Computed values

L21 Cu<sub>2</sub>ZrIn by DFT (r2SCAN) => volume per atom 16.3 Å3/atom [experiment: volume = 16.15 Å³/atom (diffraction)]